Crystal  Symmetry  System  Functional  Remark  Result  experimental value
KY$_{2}$CuS$_{4}$  Cmcm  -  r²SCAN  -  V$_{zz}$(K) 0.69 ×10²¹ V/m²; EFG asymmetry parameter η at the K site 0.62; modulus of the potassium nuclear quadrupole coupling e²Qq/h 1.01 MHz; position of the highest-frequency peak in the potassium NQR spectrum 0.537 MHz; V$_{zz}$(Y) 1.01 ×10²¹ V/m²; EFG asymmetry parameter η at the Y site 0.33  -
TiGe  P4/mmm  -  PET-MAD-S 1.6 (machine-learned potential)  -  lowest optical phonon frequency at Γ (imaginary shown as negative) 172.1 cm-1  -
SrVF$_{6}$  Fm$\bar{3}$m  -  MS-B86bl  -  E$_{f}$ -3.2 eV atom⁻¹  -
RaMo$_{3}$O$_{10}$ (001)  P2$_{1}$/c  -  r²SCAN  perhaps lowered by a distortion  surface energy 0.3 J/m2  -
Ce$_{3}$HfO$_{7}$  Cmcm  -  r2SCAN+U  -  average net Bader charge per Ce atom 2.26 e; average net Bader charge per Hf atom 2.70 e; average net Bader charge per O atom -1.36 e  -
a-GeSeS (atomic ratio Ge:Se:S = 26:52:22)  -  -  r2SCAN+rVV10  a learned potential made the glass  harmonic c$_{V}$ at 100 K 0.230 J/(g K); harmonic c$_{V}$ at 150 K 0.285 J/(g K); harmonic c$_{V}$ at 200 K 0.315 J/(g K); harmonic c$_{V}$ at 250 K 0.333 J/(g K); harmonic c$_{V}$ at 300 K 0.344 J/(g K); harmonic c$_{V}$ at 400 K 0.355 J/(g K)  -
Cs$_{3}$BiO$_{3}$  P2$_{1}$3  -  HSE06  -  calculated minimum direct band gap 4.33 eV; calculated band gap including spin-orbit coupling 4.22 eV; calculated lowest direct energy gap with spin–orbit effects 4.22 eV  -
NaZnP  P6$_{3}$/mmc  $\mathrm{Al_{Zn}}$ center, 1 in 8  r²SCAN  doubtful: the moment doesn't fit the electron count, so bands are partly filled on this k-mesh  net spin magnetisation per cell 0.778 μB; largest local magnetic moment (spin contribution) 0.100 μB  -
Sc$_{2}$Ir$_{3}$Ga  P6$_{3}$/mmc  -  r²SCAN  -  Ir–Ga nearest-neighbor distance 2.52 angstrom; Sc–Ir nearest-neighbor distance 2.85 angstrom  -
SrAg$_{4}$Zn  P$\bar{6}$m2  -  r2SCAN+rVV10  -  D(E) averaged from about 0.4 eV below to about 0.4 eV above E$_{F}$ 0.380 states/eV per atom  -
junction between β-Al$_{1.25}$In$_{0.25}$Ga$_{0.5}$O$_{3}$ and β-Al$_{0.75}$In$_{0.5}$Ga$_{0.75}$O$_{3}$ on β-Ga$_{2}$O$_{3}$(010)  -  -  a dielectric-dependent hybrid + spin-orbit coupling  -  band offset CBM(second layer) − CBM(first layer) -0.789 eV; calculated band gap E$_{g}$ of the first layer 5.919 eV; calculated band gap E$_{g}$ of the second layer 4.960 eV  -
TmAu$_{3}$  Pmmn  -  r²SCAN  -  E$_{f}$ -0.8 eV atom⁻¹  -
Sc6PtAu5  Immm  -  r²SCAN  -  Sc 3d partial density of states at the Fermi level per eV per Sc atom 0.71; Pt 5d partial density of states at the Fermi level per eV per Pt atom 0.19; Au 5d partial density of states at the Fermi level per eV per Au atom 0.094  -
CaMnSn  P4/nmm  -  r²SCAN  not the ground state  net magnetization 1.5 μB/atom  -
CsSeF$_{6}$  R$\bar{3}$m  -  r²SCAN  -  E$_{f}$ -2.1 eV atom⁻¹  -
Li2BaS2  I4/mmm  -  r²SCAN  -  n(Ba 5p) per atom summed over filled states 6.0; VBM-referenced center of mass of the occupied Ba 5p partial DOS -12.49 eV; n(S 3p) per atom summed over filled states 5.4; VBM-referenced center of mass of the occupied S 3p partial DOS -1.48 eV  -
CuSi$_{2}$P$_{3}$  Imm2  $\mathrm{V_{P}}^{0}$ center, site 2b at 0 0.5 0.25, P-rich  r²SCAN  -  unrelaxed formation energy E$_{f}$ 2.77 eV; change in net magnetic moment 0.0 μB  -
K$_{2}$Ag$_{4}$S$_{3}$  C2/m  holes in the valence band  HSE06 + spin-orbit coupling  -  largest ratio of power factor to scattering time at 300 K 7.6 ×10¹⁰ W/(m K² s); largest ratio of power factor to scattering time at 600 K 16 ×10¹⁰ W/(m K² s); largest ratio of power factor to scattering time at 900 K 22 ×10¹⁰ W/(m K² s)  -
LiLa$_{2}$FeO$_{6}$  R$\bar{3}$  -  N12  not the ground state  largest local magnetic moment (spin contribution) 2.167 μB  -
Na4BeAlSi4O12Cl  I-4  at 600 K  r²SCAN  -  phonon frequency at 50% of cumulative κ$_{lat}$ (grain size 100 nm) 64 cm-1; phonon frequency at 90% of cumulative κ$_{lat}$ (grain size 100 nm) 484 cm-1  -
Pd2F5  P-1  neutral F vacancy (site 5 of 5), 28-atom cell  PBEsol  -  D(E) averaged from about 0.4 eV below to about 0.4 eV above E$_{F}$ 0.518 states/eV per atom  -
CsPuSnI$_{6}$  P312  -  r2SCAN+rVV10  -  E$_{f}$ -1.2 eV atom⁻¹  -
Ba$_{3}$Sc$_{4}$O$_{9}$ (01$\bar{1}$2)  R$\bar{3}$m  top layer O, then Ba, from the bulk band edges  r²SCAN  -  E$_{vac}$ − E$_{CBM}$ 0.5 eV  -
PbCu2O2  C2/c  -  HSE06  -  calculated energy gap 1.8 eV  band gap = 1.7 eV (powder, optical measurement)
VWTe$_{4}$  Cm  -  HSE06  -  magnitude of the largest V magnetic moment within atomic spheres 1.24 μB; magnitude of the largest W magnetic moment within atomic spheres 0.32 μB  -
Tb7Cu2Te2  Imm2  -  HSE06  4f moments left out; the magnetic order is undecided  net magnetization 0.1 μB/atom  -
kurgantaite (SrCaB$_{5}$O$_{9}$Cl·H$_{2}$O)  -  at 300 K  r²SCAN  -  κ$_{ph}$ ∥ a 2.0 W/(m K); κ$_{lat}$ (b axis) 1.8 W/(m K); κ$_{L}$,c 1.9 W/(m K)  -
Co$_{5}$(TeO$_{3}$)$_{4}$Br$_{2}$  C2/c  -  r2SCAN+U+rVV10  -  E$_{f}$ -1.2 eV atom⁻¹  -
Fe2PtCu  P4/mmm  -  r²SCAN  -  E$_{f}$ -0.2 eV atom⁻¹  -
Tl$_{3}$Sm$_{2}$HoTe$_{6}$  C2/m  -  r2SCAN+rVV10  4f levels left out  energy above the convex hull 1 meV atom⁻¹; crystallographic density D$_{x}$ 7.38 g/cc; E$_{form}$ (SOC) -1.205 eV atom⁻¹  -
Pt$_{5}$AlGe  P4/mmm  -  r²SCAN  -  N(E$_{F}$) 0.42 per eV per atom  -
K$_{3}$TaF$_{8}$  P6$_{3}$mc  -  r²SCAN  -  r²SCAN energy gap without spin-orbit interaction 4.40 eV  -